{"compound": "CoCu", "space_group": "Pmma", "system": "at 20 GPa", "method": "DFT-LDA", "DOS near EF (about ±0.2 eV) [states/eV per atom]": 0.989, "mean carrier speed at the Fermi energy [10⁵ m/s]": 2.555, "DOS spin polarization near EF [%]": -59.99, "largest atomic spin magnetic moment [Bohr magnetons]": 1.410}
{"compound": "V3Sr5O12Br", "space_group": "No. 176", "system": "temp. 300 K", "method": "r²SCAN", "100 × F_cubic/F_harmonic at classical thermal displacements": 15}
{"compound": "RhFeSr2O6", "space_group": "No. 225", "method": "r2SCAN+U", "highest zero-field quadrupole resonance frequency of the O nuclei [MHz]": 1.75}
{"compound": "IrCa2K3O6", "space_group": "No. 12", "method": "r²SCAN", "mh* along b [m0]": 8.3, "hole mass 2° off the bc-plane normal [m0]": 16}
{"compound": "In5PdTi4", "space_group": "No. 123", "method": "r²SCAN", "3d-projected local density of states at the Fermi level per eV per titanium atom": 1.03, "4d-projected local density of states at the Fermi level per eV per palladium atom": 0.19, "5s-projected local density of states at the Fermi level per eV per indium atom": 0.011, "5p-projected local density of states at the Fermi level per eV per indium atom": 0.16}
{"compound": "MgH2OCl2", "space_group": "No. 62", "method": "HSE", "unit cell dimension a [angstrom]": 8.903, "cell length b [angstrom]": 3.656, "cell length c [angstrom]": 11.50, "ρ [g cm⁻³]": 2.010, "mean distance to the closest neighbouring atom [angstrom]": 1.619, "smallest interatomic separation [angstrom]": 0.971, "lab value": "a = 8.899, b = 3.634, c = 11.398 Å (powder, on the paper's own axes)"}
{"compound": "Zn2SrBa2P4", "space_group": "No. 12", "method": "r2SCAN+rVV10", "convex hull distance ΔE_hull [meV atom⁻¹]": 2, "cohesive energy Ec [eV per atom]": 3.70, "ρ [g cm⁻³]": 4.66}
{"compound": "Sn2BeMgP4", "space_group": "No. 82", "system": "temp. 300 K", "method": "r²SCAN", "50% thermal conductivity accumulation frequency at 100 nm grain size [cm-1]": 70, "90% thermal conductivity accumulation frequency at 100 nm grain size [cm-1]": 166}
{"compound": "ZrPd3Zn2", "space_group": "P-3m1", "method": "r²SCAN", "electronic density of states at the Fermi level N(EF) [per eV per atom]": 0.50}
{"compound": "6H-ZnS", "space_group": "P63mc", "system": "at 1.5 GPa", "method": "r²SCAN", "lowest q = 0 optical phonon frequency ν_opt (minus sign if imaginary) [cm-1]": 42.69, "average high-frequency dielectric constant": 5.424, "long-wavelength refractive index n∞ averaged over polarisation directions": 2.329, "double refraction (ne − no)": 0.009, "lab value": "ZnS (phase not stated) at ambient pressure: refractive index 2.37 (bulk value); ZnS (wurtzite, P63mc) at ambient pressure: size of the birefringence 0.02; ZnS (zincblende, F-43m) at ambient pressure: electronic permittivity 5"}
{"compound": "BaSbSe2F", "space_group": "P-1", "system": "(012) surface, ending in SbSe (out of SbSe2) over Se (out of SbSe2) and Ba, from the bulk band edges", "method": "HSE", "surface electron affinity (EA) [eV]": 3.6}
{"compound": "Cu2LaSbAs", "space_group": "No. 129", "method": "r²SCAN", "electric field gradient Vzz at La [×10²¹ V/m²]": -0.38, "La-site field-gradient asymmetry parameter": 0.00, "unsigned quadrupole coupling constant (QCC) of La [MHz]": 1.88, "highest zero-field quadrupole resonance frequency of the La nuclei [MHz]": 0.403, "electric field gradient Vzz at Sb [×10²¹ V/m²]": 1.87, "Sb-site field-gradient asymmetry parameter": 0.00}
{"compound": "α-NbO2", "space_group": "I41/a", "system": "C on O's site, site 16f at 0.01 0.37 0.99", "method": "r2SCAN with HSE06 band edges", "remark": "further charges may be stable; The perfect crystal gains by a distortion that a defect or a carrier set off in another calculation, so it is probably unstable at 0 K, and these numbers are for the undistorted form", "unpaired electron count at charge 0": 0.00, "unpaired electron count at charge -1": 1, "unpaired electron count at charge -2": 0.00}
{"compound": "FeMn7", "space_group": "No. 225", "method": "r²SCAN", "shear elastic modulus [GPa]": 70}
{"compound": "Ba3V2O8 (barium orthovanadate)", "space_group": "No. 166", "method": "LAK", "unit cell dimension a [angstrom]": 5.845, "cell length c [angstrom]": 21.493, "lab value": "a = 5.791, c = 21.321 Å (diffraction)"}
{"compound": "Co2Y3Si7", "space_group": "No. 38", "method": "r²SCAN", "ρ [g cm⁻³]": 4.86}
{"compound": "SrLu2O4 (strontium lutetium oxide)", "space_group": "No. 63", "system": "O diffusing interstitially, ion charge: -2, path: the easiest", "method": "HSE06 on a learned potential's paths", "migration energy barrier [eV]": 0.32}
{"compound": "RbSH (rubidium hydrosulfide)", "space_group": "No. 11", "method": "r2SCAN+rVV10", "4p orbital population per Rb atom (occupied states)": 6.0, "band center ε_4p − E_VBM of occupied Rb states [eV]": -9.79, "1s orbital population per H atom (occupied states)": 0.7, "band center ε_1s − E_VBM of occupied H states [eV]": -5.59, "3p orbital population per S atom (occupied states)": 5.0, "band center ε_3p − E_VBM of occupied S states [eV]": -1.18}
{"compound": "ZrF2 (zirconium difluoride)", "space_group": "No. 194", "method": "r2SCAN+rVV10", "bulk modulus K [GPa]": 62}
{"compound": "Cr2ZrVO6", "space_group": "P-31c", "method": "r²SCAN", "magnetic moment [μB per atom]": 0.0}
{"compound": "NiPt4Cu", "space_group": "P4/mmm", "method": "r²SCAN", "electric field gradient Vzz at Ni [×10²¹ V/m²]": 3.43, "Ni-site field-gradient asymmetry parameter": 0.00, "unsigned quadrupole coupling constant (QCC) of Ni [MHz]": 13.4, "highest zero-field quadrupole resonance frequency of the Ni nuclei [MHz]": 6.72, "electric field gradient Vzz at Cu [×10²¹ V/m²]": -0.95, "Cu-site field-gradient asymmetry parameter": 0.00}
{"compound": "Pb8Mg2Te5SSe4", "space_group": "Amm2", "method": "PET-OMat-S (machine-learned potential)", "volume [Å³ per atom]": 31}
{"compound": "Ti3NbGa2", "space_group": "P4/mmm", "method": "r²SCAN", "unsigned quadrupole coupling constant (QCC) of Ga [MHz]": 9.79, "highest zero-field quadrupole resonance frequency of the Ga nuclei [MHz]": 4.89}
{"compound": "CuScSnTe2Se", "space_group": "Cmcm", "method": "r²SCAN", "avg. Bader charge (Cu) [e]": 0.23, "avg. Bader charge (Sc) [e]": 1.70, "avg. Bader charge (Sn) [e]": 0.90, "avg. Bader charge (Te) [e]": -0.89, "avg. Bader charge (Se) [e]": -1.05}
{"compound": "K2C2O4·H2O", "space_group": "No. 15", "method": "r²SCAN", "3p orbital population per K atom (occupied states)": 6.0, "band center ε_3p − E_VBM of occupied K states [eV]": -11.50, "1s orbital population per H atom (occupied states)": 0.4, "band center ε_1s − E_VBM of occupied H states [eV]": -7.09, "2p orbital population per C atom (occupied states)": 1.9, "band center ε_2p − E_VBM of occupied C states [eV]": -6.12}
{"compound": "Ni4La3Ge2", "space_group": "No. 12", "method": "r²SCAN", "CIE 1976 lightness": 79, "color coordinate a*": 2, "CIE b*": 7, "chroma in the CIE L*a*b* colour space": 7}
{"compound": "MgPSe3 on ZrNI", "method": "r2SCAN+rVV10 with HSE06 band edges", "remark": "this method failed a lab check: barrier for holes", "Ev(bottom layer) - Ev(top layer) [eV]": 1.21}
{"compound": "Ti3VTe8", "space_group": "R-3m", "system": "neutral N interstitial, 24-atom cell", "method": "PBEsol+DMFT", "largest screened d-shell local moment in the paramagnetic phase [Bohr magnetons]": 1.674, "maximum instantaneous local moment of a d shell [Bohr magnetons]": 2.380}
{"compound": "GaNaCs2H6", "space_group": "No. 225", "method": "r²SCAN", "lowest q = 0 optical phonon frequency ν_opt (minus sign if imaginary) [cm-1]": 80.00, "average high-frequency dielectric constant": 3.747, "long-wavelength refractive index n∞ averaged over polarisation directions": 1.936, "double refraction (ne − no)": 0.000}
{"compound": "SiCl3Br", "space_group": "Pmn21", "method": "HSE06+D3(BJ)", "volume [Å³ per atom]": 30}
{"compound": "V2Pd3Pt", "space_group": "Pmm2", "method": "r²SCAN", "bulk modulus K [GPa]": 192}
{"compound": "amorphous Zn2SnO4", "method": "r2SCAN+rVV10", "remark": "a learned potential made the glass; this method failed its lab check; its conductivities tend to be low", "Allen-Feldman thermal conductivity at room temperature [W/m-K]": 0.805, "α(300 K) [mm²/s]": 0.303}